Computed values

PBEsol+SOC run on Heusler FeCo2Ge (Fm-3m), (110) plane strained biaxially by -3% finished: total magnetic moment per atom = 1.31 μ_B/atom [measured: unstrained FeCo2Ge (Fm-3m): saturation moment per atom 1.42 μB (polycrystal, saturation magnetisation at 5 K)]
HSE06 run on Mg2(BO3)F (Pnma), Li on Mg's site, site 4c at 0.13 0.25 0.57 (remark: further charges may be stable) finished: (-1/0) charge transition level above the VBM = 0.90 eV, (-1/0) charge transition level below the CBM = 5.64 eV
r2SCAN+U+rVV10 and HSE06 run on NH4VO(PO4)·H2O (P21) (remark: signs depend on the cell's orientation) finished: piezoelectric stress constant (e34) = -0.03 C m⁻², piezoelectric stress constant (e36) = -0.03 C m⁻²
r2SCAN with spin–orbit coupling run on MnHfO4 (P2/c) finished: MAE/V = 0.10 MJ/m³, magnetic anisotropy ΔE = 0.040 meV per magnetic atom
r2SCAN with HSE06 band edges run on Al2Si2O7 (C2/c), N_O, at (0.22, 0.27, 0.37), Wyckoff 8f, defect E_form minimized over allowed chemical potentials (remark: further charges may be stable) finished: ΔHf (EF = E_VBM + Eg/2) = 1.93 eV
r2SCAN run on WRh2Pt (Ama2) finished: free-carrier plasma frequency = 2.82 eV, root mean square (RMS) electron velocity on the Fermi surface = 2.59 ×10⁵ m/s, ρ·λ = 18.1 ×10⁻¹⁶ Ω m², minimum plasma frequency = 2.09 eV, largest principal plasma frequency = 3.18 eV, electrical resistivity times electron mean free path (ρ·λ) for transport along the best axis = 15.0 ×10⁻¹⁶ Ω m²
rev-vdW-DF2 run on Lu2S3 (R-3m), on the lattice of Sc2S3 finished: 50th-percentile optical transition energy = 5.020 eV
r2SCAN+U run on MgCr2O4 (Cmcm) finished: n(Cr 3d) per atom summed over filled states = 4.1, occupied Cr 3d band center relative to the valence band maximum = -2.48 eV, n(O 2p) per atom summed over filled states = 5.1, occupied O 2p band center relative to the valence band maximum = -3.70 eV
r2SCAN+U run on CrSbO5 (C2/c) finished: mean net atomic charge of Cr from Bader analysis = 2.17 e, mean net atomic charge of Sb from Bader analysis = 3.12 e, mean net atomic charge of O from Bader analysis = -1.06 e
r2SCAN run on MnNiSi (P-62m) finished: free-carrier plasma frequency = 2.83 eV, root mean square (RMS) electron velocity on the Fermi surface = 4.08 ×10⁵ m/s, ρ·λ = 29.1 ×10⁻¹⁶ Ω m², minimum plasma frequency = 2.43 eV, largest principal plasma frequency = 3.00 eV, electrical resistivity times electron mean free path (ρ·λ) for transport along the best axis = 28.3 ×10⁻¹⁶ Ω m²
r2SCAN+U shifted to the HSE06 gap run on Ca4Ti4O11 (P1) finished: computed absorption onset relative to the band gap = 0.51 eV, direct absorption edge (α = 10 μm⁻¹) = 1.82 eV, direct absorption coefficient at 589 nm = 10 per μm, limiting efficiency of a 0.5-micrometre-thick solar cell based on the direct absorption spectrum = 13.6 %
r2SCAN+U run on Sc3MoO6 (R-3) finished: Curie–Weiss θ = -4.7 K
r2SCAN run on BaSr2O3 (P-3m1) finished: valence-band hole effective mass within the ab plane = 1.8 m_0, hole effective mass along [001] = 1.7 m_0
r2SCAN run on HfNb8B12 (Immm) finished: rigidity modulus = 219 GPa, elastic modulus (E) = 521 GPa, Poisson's ratio ν = 0.19, theoretical density = 7.88 g/cm3, K = 278 GPa, universal anisotropy index A^U = 0.11
TM run on Sc3AsTe (010) (P21/m), 3.9 Å slab (remark: doubtful: it includes the strain energy of another functional's geometry) finished: surface energy γ = 1.20 J/m2
r2SCAN run on Pd2AuSn2 (P-3m1) finished: ħω_p (intraband, unscreened) = 5.38 eV, smallest eigenvalue of the unscreened plasma frequency tensor = 4.68 eV, lowest plasmon energy = 12.29 eV, −Re(ε)/Im(ε) at a wavelength of 633 nm = 0.47, solar absorptance αs (opaque) = 33 %, visible light transmittance of a 10 nm film = 22 %